An O-on-F antisite in SnB2O3F2 [P31m, No. 157] was studied in HSE, where its (0/+) defect level above the top of the valence band equals 0.31 eV, its (0/+) defect level below the bottom of the conduction band equals 5.50 eV, its (-/0) defect level above the top of the valence band equals 0.99 eV and its (-/0) defect level below the bottom of the conduction band equals 4.81 eV.
CdZn5Se6 [R3] was studied in HSE, where its calculated band gap equals 2.24 eV. In the lab, CdZn5Se6 (alloy, F-43m) shows a band gap of 2.43 eV (295 K, free-exciton photoluminescence).
Within HSE, a C-for-N substitution adjacent to a H interstitial defect in sinoite (Si2N2O) (remark: shallow levels aren't counted) is found to have a highest stable charge state of 0 e.
Cs5Nb2S4Cl9 [Immm] (at 300 K) was studied in r2SCAN+rVV10, where its κ_ph ∥ a equals 0.74 W/mK, its κ_ph ∥ b equals 0.55 W/mK and its κ_lat (c axis) equals 0.68 W/mK.
Within r²SCAN, Mg6ZnIn [P-6m2, No. 187] is found to have a Zn 3d PDOS per atom integrated over occupied states of 10, a centroid of the occupied Zn 3d PDOS (E_F = 0) of -7.42 eV, an In 5s PDOS per atom integrated over occupied states of 1.7, a centroid of the occupied In 5s PDOS (E_F = 0) of -5.97 eV, an In 5p PDOS per atom integrated over occupied states of 3.8 and a centroid of the occupied In 5p PDOS (E_F = 0) of -2.88 eV.
Within diffusion Monte Carlo on cohesion (with LDA's fixed nodes, against r2SCAN), Sr2BeN2 [C2/m] is found to have a diffusion Monte Carlo correction to the cohesive energy of -0.18 eV per atom.
ordered HgSe0.5S0.5 [Cmmm, No. 65] was studied in HSE, where its excess enthalpy over a mechanical mixture of P42/mnm HgS and P42/mnm HgSe equals 3.953 meV atom⁻¹.
CaIrInSn [Cmc21, No. 36] was studied in HSE, where its calculated band gap equals 0.00 eV.
Sr3MnO5 [I4/mmm, No. 139] was studied in r2SCAN+U, where its calculated density equals 4.25 g/cc and its E_compound − E_competing phases equals 226 meV atom⁻¹.
Within r2SCAN+rVV10, K4TlI5 [I4/mmm, No. 139] is found to have a formation energy relative to the convex hull of 4 meV atom⁻¹, a cohesion energy of 2.83 eV per atom, a calculated density of 3.86 g/cc and a formation energy with SOC of -1.467 eV per atom.
Within r2SCAN+rVV10, AcBrCl2 [Pm, No. 6] is found to have a CBM effective mass of 0.81 m0.
Within r²SCAN, RbLuIn2I6 [R3, No. 146] is found to have a lowest zone-center optical phonon frequency (negative if imaginary) of 25.75 cm⁻¹.
Within r²SCAN, Y9Mg5Ni4 [P4/mmm] is found to have a formation energy of -0.23 eV per atom.
Within HSE, B4AsP3 [Pmn21, No. 31] is found to have a formation energy of -0.38 eV per atom.
Na2CsNbO4 [I-42m] was studied in r²SCAN (remark: without LO-TO splitting), where its highest optical phonon frequency at Γ equals 808 cm⁻¹.
GdGaSn2 [P4/mmm] was studied in r²SCAN, where its direction-averaged CLTE at room temperature (full QHA with r2SCAN) equals 20.5 ppm/°C and its fraction of the positive contribution to thermal expansion canceled by modes with negative Grüneisen parameters at room temperature (r2SCAN) equals 0.00 %.